Simulation summary

formula  space group  system  method  remark  result  measured
Cr1 F6 In1  No. 12  -  HSE06  -  sizes of the largest moments within atomic spheres (Cr) 2.42 μB  -
Rb2LiRhF6  Fm-3m  -  r²SCAN  without LO-TO splitting  highest zone-center phonon frequency 524 cm-1  -
Y2Ge2O7  C2/m  +1% biaxial strain in the (001) plane  HSE06  -  lowest optical phonon at the zone centre (negative if imaginary) 59.98 cm⁻¹  -
Cu2 Mn1 Ni1  No. 139  same cell size and shape as MnPtCu2  GGA-PBEsol  -  lowest optical phonon at the zone centre (negative if imaginary) 148.1 cm⁻¹  -
B2 O4 Sr1  No. 56  -  r²SCAN, of the electrons alone, at long wavelengths  -  birefringence 0.094; refractive index 1.649  B2 O4 Sr1 (Pbcn): refractive index 1.65 (powder, at 589 nm, middle principal value, grain immersion)
Ag2 Hg1 S4 Sn1  No. 121  -  r²SCAN  -  density 5.57 g/cm³; energy above competing phases -3 meV/atom; cohesive energy 2.96 eV/atom  Ag2 Hg1 S4 Sn1 (orthorhombic): density 5.774 g/cm³ (calculated from lattice parameters, X-ray)
Cu1 F8 Hg2 Tl1  No. 2  -  r²SCAN  -  volume 14.1 Å³/atom  -
Br8 Cd2 Pd1  No. 12  -  r²SCAN+rVV10  -  energy above hull 74 meV/atom; cohesive energy 2.35 eV/atom; density 4.88 g/cm³  -